ZrAu2 (I4/mmm), (001) surface, ending in Au over Zr / r2SCAN / Δz of surface Au (positive away from the slab center): -0.05 angstrom
K2BaBe2H8 (R-3m) / HSE06 / computed electronic band gap: 5.1 eV
IrCuBaO5 (C2/c) / r2SCAN+U / per-atom electron population of the occupied O(2p) states: 5.0 / O 2p-band center vs. VBM (occupied states): -3.39 eV
Ga2GeSiSe2 (R3m) / r2SCAN+rVV10 / crystal density: 4.68 g/cm^3 / E_hull (compound itself excluded from the hull): 5 meV atom⁻¹ / E_coh: 3.84 eV/atom
HgCuLi2F6 (P21/c) / r2SCAN / density of states effective mass for electrons: 18 m₀ / CB effective density of states at room temperature: 2e+21 cm⁻³ / energy of the next same-spin conduction band above the lowest conduction band: 0.00 eV / effective hole mass: 32 m₀ / hole density-of-states effective mass: 16 m₀ / valence-band effective DOS at room temperature: 1.6e+21 cm⁻³
MnLaBa2Te5 (Cmc21) / r2SCAN+rVV10 / zz component of the La electric-field-gradient tensor in its principal axis system: -7.02 ×10²¹ V/m² / EFG asymmetry parameter η at the La site: 0.32 / magnitude of the La quadrupole coupling constant: 35.0 MHz / La NQR frequency ν_NQR (highest line): 7.41 MHz / zz component of the Mn electric-field-gradient tensor in its principal axis system: -2.99 ×10²¹ V/m² / EFG asymmetry parameter η at the Mn site: 0.39
FeCu2Ba2F12 (P-1) / PBEsol+U / static dielectric constant κ: 12
NASICON-type lithium indium phosphate (R-3), holes in the valence band / HSE06 + spin-orbit coupling (remark: The holes are so heavy that they may hop rather than move in bands, which the calculation assumes) / thermoelectric power at 600 K and a carrier density of 1e+18 cm⁻³: 806 uV/K / thermoelectric power at 600 K and a carrier density of 1e+19 cm⁻³: 608 uV/K / thermoelectric power at 600 K and a carrier density of 1e+20 cm⁻³: 410 uV/K / thermoelectric power at 600 K and a carrier density of 1e+21 cm⁻³: 212 uV/K
Nb3Se5Cl7 (P21/m) / r2SCAN+rVV10 / cell volume per atom: 25 A^3/atom; vs experiment: volume = 24.81 Å³/atom (diffraction)
FeSr3N3 (Cmcm), at T = 600 K / r2SCAN / phononic part of the thermal conductivity: 2.1 W/(m·K) / κ_lat without phonon-isotope scattering: 2.1 W/(m·K) / lattice thermal conductivity of a polycrystal with 100 nm grains: 1.6 W/(m·K) / lattice component of thermal diffusivity: 0.94 mm²/s / isochoric volumetric heat capacity: 2.21 MJ/(m³ K) / anharmonic phonon linewidth as a percentage of phonon frequency (weighted by heat capacity): 6.0
AuRhZrSc (P4mm) / r2SCAN / distance between the nearest scandium and rhodium atoms: 2.78 angstrom / distance between the nearest zirconium and rhodium atoms: 2.85 angstrom / distance between the nearest scandium and gold atoms: 2.91 angstrom
NiPdGe2Si2 (R-3m) / r2SCAN / enthalpy of formation: -0.1 eV/atom
Ga3Au4MgLa2 (P-4m2) / r2SCAN / L* value: 80 / CIELAB a*: -4 / CIE 1976 b* coordinate: 14 / CIELAB chroma: 14
ScSbSe3 (P21/m) / LAK / mh* (harmonic average over directions): 0.621 m₀
Nb5Se2S2 (C2/m) / r2SCAN / computed electronic band gap: 0.0 eV
Cd2MgTe3 (Cmc21), -1.5% uniaxial deformation along [001] / r2SCAN / lowest ω_opt(Γ) (< 0 if imaginary): 30.35 cm⁻¹ / average high-frequency dielectric constant: 6.344 / directionally averaged long-wavelength refractive index: 2.519
IrNi2W (Pmmn) / r2SCAN / zz component of the W electric-field-gradient tensor in its principal axis system: -5.58 ×10²¹ V/m² / zz component of the Ni electric-field-gradient tensor in its principal axis system: 1.27 ×10²¹ V/m² / EFG asymmetry parameter η at the Ni site: 0.15 / magnitude of the Ni quadrupole coupling constant: 4.98 MHz / Ni NQR frequency ν_NQR (highest line): 2.50 MHz
MnGeOTe (P21/m) / r2SCAN / E(VB) − E(VB−1) in the spin channel of the valence-band maximum: 0.15 eV
YO2H2Br (P21/m) / r2SCAN+rVV10 / effective electron mass at 8° to the [101] direction: 0.79 m₀ / electron effective mass along [010]: 1.2 m₀ / effective electron mass at 14° to the [10−1] direction: 2.5 m₀
PdNa2H2 (I4/mmm), conduction electrons / r2SCAN + spin-orbit coupling (remark: The undoped crystal's own electrons and holes change the coefficient by 10 μV/K or more up to 10²⁰ per cm³ at 300 K, up to 10²⁰ at 600 K and up to 10²¹ at 900 K, and the second set's often at heavier doping and lower temperature too. Those values hang on the overlap, and on giving electrons and holes the same relaxation time. r2SCAN can close a real gap. HSE06 gives these bands no gap) / thermoelectric power at room temperature and a carrier density of 1e+18 cm⁻³: -28 uV/K / thermoelectric power at room temperature and a carrier density of 1e+19 cm⁻³: -28 uV/K / thermoelectric power at room temperature and a carrier density of 1e+20 cm⁻³: -27 uV/K / thermoelectric power at room temperature and a carrier density of 1e+21 cm⁻³: -20 uV/K
InIrLa (C2/m) / r2SCAN / computed E_gap with SO coupling: 0.00 eV
Nb3Sc11O24 (P1) / r2SCAN (remark: signs depend on the cell's orientation) / r22^el: 0.13 pm/V / r23^el: -0.09 pm/V / r32^el: 0.05 pm/V / r12^el: 0.01 pm/V / r33^el: 0.10 pm/V / r43^el: 0.06 pm/V
AlRh4Hf3 (P4/mmm) / r2SCAN / average volume of hafnium atoms by Bader partitioning: 12.7 Å3 / average volume of rhodium atoms by Bader partitioning: 20.9 Å3 / average volume of aluminum atoms by Bader partitioning: 9.0 Å3
Al2Cu2PdNiZr2 (P-4m2) / r2SCAN / per-atom electron population of the occupied Cu(3d) states: 9.7 / occupied Cu 3d band center relative to the Fermi level: -3.41 eV / per-atom electron population of the occupied Al(3p) states: 2.6 / occupied Al 3p band center relative to the Fermi level: -3.02 eV
SrPd2SnBi (P4/nmm), 119Sn Mössbauer spectrum / r2SCAN / δIS (Sn, rel. to CaSnO3 or SnO2): 1.85 mm/s / quadrupole splitting ΔEQ of Sn: 0.87 mm/s / zz component of the Sn electric-field-gradient tensor in its principal axis system: -10.5 ×10²¹ V/m² / EFG asymmetry parameter η at the Sn site: 0.00
RuAg2Br4F2 (C2/m) / r2SCAN+rVV10 / effective electron mass at 22° to the [10−1] direction: 3.5 m₀ / electron effective mass along [010]: 3.5 m₀ / effective electron mass at 10° to the [101] direction: 9.8 m₀
Ga2Co3Fe (P4/mmm), (110) face, 4.0 Å thick / PBEsol+DMFT / maximum PM-phase persistent d-shell moment: 2.472 μB / largest instantaneous d-electron local moment: 2.717 μB
MoCrLaO6 (P-31c) / r2SCAN+U / zz component of the O electric-field-gradient tensor in its principal axis system: -1.70 ×10²¹ V/m² / EFG asymmetry parameter η at the O site: 0.43 / magnitude of the O quadrupole coupling constant: 1.05 MHz / O NQR frequency ν_NQR (highest line): 0.305 MHz
Na3NpCl6 (R-3) / r2SCAN+rVV10 shifted to the HSE06 gap / static index of refraction (electronic only): 1.62 / high-frequency dielectric constant ε∞: 2.62 / 589 nm refractive index: 1.64 / zero-frequency electronic birefringence Δn(0): 0.044 / birefringence value (Δn) at λ = 589 nm: 0.050 / Abbe number (νd): 44
ZrAg3F8 (Pm-3m) / r2SCAN / local magnetic moment on Ag: 0.25 μB / local magnetic moment on F: 0.03 μB
Li6SnI8 (Fm-3m) / r2SCAN+rVV10 / density of states effective mass for electrons: 1.1 m₀ / CB effective density of states at room temperature: 3e+19 cm⁻³ / gap to the next-higher conduction band: 0.87 eV / effective hole mass: 1.2 m₀ / hole density-of-states effective mass: 4.9 m₀ / valence-band effective DOS at room temperature: 2.7e+20 cm⁻³
CuPd2Zn (Fm-3m), +1.6% biaxial (110) strain at constant perpendicular cell length / r2SCAN / lowest ω_opt(Γ) (< 0 if imaginary): 142.1 cm⁻¹